Computed values

Calculations on Li2NiGa in No. 216 with phonons alone in r2SCAN, at 300 K yield an electron mean free path λ at 300 K (r2SCAN) of 9.9 nm.
In the lab, MgSnN2 (alloy, Fm-3m) shows a band gap of 2.3 eV. Calculations on magnesium tin nitride (MgSnN2) in No. 122 with GGA-PBEsol yield a computed lowest direct band-gap energy E_dir of 1.033 eV.
With r²SCAN, we obtain for Y4ScAg3 in No. 47 a formation energy of -0.17 eV per atom.
With r2SCAN+U+rVV10, we obtain for CaPbVCl6 in No. 163 an ab-plane hole mass of 22 m0.
Calculations on CaPtIn4 in Cmcm with r²SCAN yield a lightness (L*) of 85, an a* of 0.00, a b* of 3 and a chroma (C*ab) of 3.
With r2SCAN+rVV10, we obtain for NpOCl4 in No. 87 a Bader partial charge averaged over Np sites of 2.57 e, a Bader partial charge averaged over O sites of -0.95 e and a Bader partial charge averaged over Cl sites of -0.40 e.
With GGA-PBEsol, we obtain for V2OH2F2 in No. 15 a max. atomic spin moment ms of 1.484 μ_B.
Calculations on C30H34Co2N4O8 in No. 2 with r2SCAN+rVV10 yield an E_above_hull of 143 meV per atom, an energy of cohesion of 4.94 eV per atom and a density of 1.68 g cm⁻³.
With r2SCAN+SOC, we obtain for p-type transport in AgCuIn2Te4 in No. 82 (remark: The undoped crystal's own electrons and holes change the coefficient by 10 μV/K or more up to 10¹⁸ per cm³ at 600 K and up to 10¹⁹ at 900 K, and the second set's often at heavier doping and lower temperature too. Those values, of which some even have their sign reversed, hang on the gap, and on giving electrons and holes the same relaxation time. r2SCAN usually makes a gap too narrow. HSE06 gives these bands a gap of 0.75 eV) a largest ratio of power factor to scattering time at 600 K with a thermopower of at least 100 μV/K in magnitude of 16 ×10¹⁰ W/(m K² s).
With GGA-PBEsol, we obtain for Cs4Ac3YTe8 in C2/m an alloy formation enthalpy from the P63/mmc parent compounds CsAcTe2 and CsYTe2 of 10.88 meV per atom.
Calculations on Rh2ZnSi2 in No. 127 with LDA yield a formation energy of -0.49 eV per atom.
In experiments on unstrained CeO2 (Fm-3m), the volume is 13.18 Å³/atom (298 K, diffraction). Calculations on ceria (CeO2) in Fm-3m (-1.5% biaxial strain in the (110) plane) with r²SCAN yield a V/N of 13.2 Å^3/atom.
Calculations on Ta3W4 in No. 139 with r²SCAN yield a density of states at the Fermi energy including spin-orbit interaction of 0.57 per eV per atom and a cohesive energy per atom with spin-orbit coupling (SOC) of 7.66 eV per atom.
Calculations on LaCuO3 in No. 127 with r2SCAN shifted to the HSE06 gap yield a computed absorption onset relative to the band gap of 0.60 eV, an energy at which direct absorption first reaches 10 per micrometre of 2.28 eV, an α_dir(589 nm) of 0.00 per μm and an ideal solar cell efficiency for a 0.5 μm thick absorber with direct absorption only of 11.7 %.
With HSE06, we obtain for N replacing O in alpha-quartz silica (remark: shallow levels aren't counted) a most positive stable net charge of 1 e and a minimum stable charge of -1 e.
With r2SCAN+rVV10, we obtain for AgF2 in Pbcn a c-axis hole effective mass of 4.5 m0, an effective hole mass parallel to a of 15 m0 and a b-axis hole mass mh,b of 42 m0.